Q: What does r2SCAN give for AgCeEuSi3 in Fmmm, no. 69?
A: The site moments (Ce) is 0.95 μB.

Task: estimate the r2SCAN result for Al3Sc2Zn in P63/mmc, no. 194.
Answer: site moments (Sc) 0.18 μB

Q: What does r2SCAN give for LaNb2Co9 in R-3m?
A: The site moments (La) is -0.21 μB and the site moments (Nb) is 0.03 μB.

Q: What does r2SCAN+rVV10 give for Cl6LiNpRb in P-31c, no. 163?
A: The site moments (Np) is 2.86 μB.

Task: estimate the r2SCAN+rVV10 result for RbCuPuCl5 in C2/c.
Answer: site moments (Cu) -0.04 μB and site moments (Pu) 4.74 μB

Task: estimate the r2SCAN result for O6PbPuTi in P-31c, no. 163.
Answer: site moments (Pu) 2.05 μB and site moments (O) -0.07 μB

Task: estimate the r2SCAN result for Mn4CrS8 in R-3m.
Answer: site moments (Cr) 2.99 μB

Q: What does r2SCAN give for MoNi6Cu in P4/mmm?
A: The site moments (Mo) is -0.05 μB.

Task: estimate the r2SCAN result for Co2GeHf in Fm-3m, no. 225.
Answer: site moments (Co) 1.19 μB, site moments (Hf) -0.13 μB and site moments (Ge) 0.04 μB

Q: What does r2SCAN give for ZrCoNi4 in F-43m?
A: The site moments (Zr) is -0.15 μB, the site moments (Co) is 1.85 μB and the site moments (Ni) is 0.31 μB.

Task: estimate the r2SCAN result for CrInMnSe3 in Cmcm, no. 63.
Answer: site moments (Mn) 3.99 μB, site moments (In) 0.03 μB and site moments (Cr) -3.07 μB

Task: estimate the r2SCAN result for TiNi14Sn in P4/mmm.
Answer: site moments (Ti) -0.21 μB

Task: estimate the r2SCAN result for Ce4NpO10 in I4/mmm, no. 139.
Answer: site moments (Np) 2.60 μB

Task: estimate the r2SCAN+rVV10 result for C16H32CoN2O16P4 in P-1, no. 2.
Answer: site moments (Co) 2.60 μB

Task: estimate the r2SCAN result for CrFeGe2 in P21, no. 4.
Answer: site moments (Cr) 2.02 μB and site moments (Fe) 2.33 μB

Task: estimate the r2SCAN result for EuNpO4(OH)·H2O in P-1, no. 2.
Answer: site moments (Eu) 6.07 μB

Q: What does r2SCAN give for Np2Si4Tc3 in P21/c, no. 14?
A: The site moments (Np) is 3.40 μB.

Q: What does r2SCAN give for CaCuNpSe3 in Cmcm, no. 63?
A: The site moments (Np) is 3.73 μB.

Experimentally, MnCoNiGe (alloy, Fm-3m) has an ordered moment of 2.95 μB (for Mn, 6 K, neutron powder diffraction) and an ordered moment of 0.97 μB (for Co, 6 K, neutron powder diffraction).
Q: What does r2SCAN give for MnCoNiGe in F-43m?
A: The site moments (Mn) is 3.64 μB, the site moments (Co) is 1.57 μB and the site moments (Ni) is 0.73 μB.

Task: estimate the r2SCAN result for BFe6Ge2 in P-62m, no. 189.
Answer: site moments (Ge) -0.09 μB and site moments (B) -0.20 μB

Task: estimate the r2SCAN+U result for K3UBr6 in P21/c.
Answer: site moments (U) 2.78 μB

Q: What does r2SCAN give for CoPdTiZn in P4mm, no. 99?
A: The site moments (Ti) is -0.19 μB, the site moments (Co) is 1.37 μB and the site moments (Pd) is 0.03 μB.

Task: estimate the r2SCAN result for Ac6O12Re in R-3, no. 148.
Answer: site moments (Re) 0.46 μB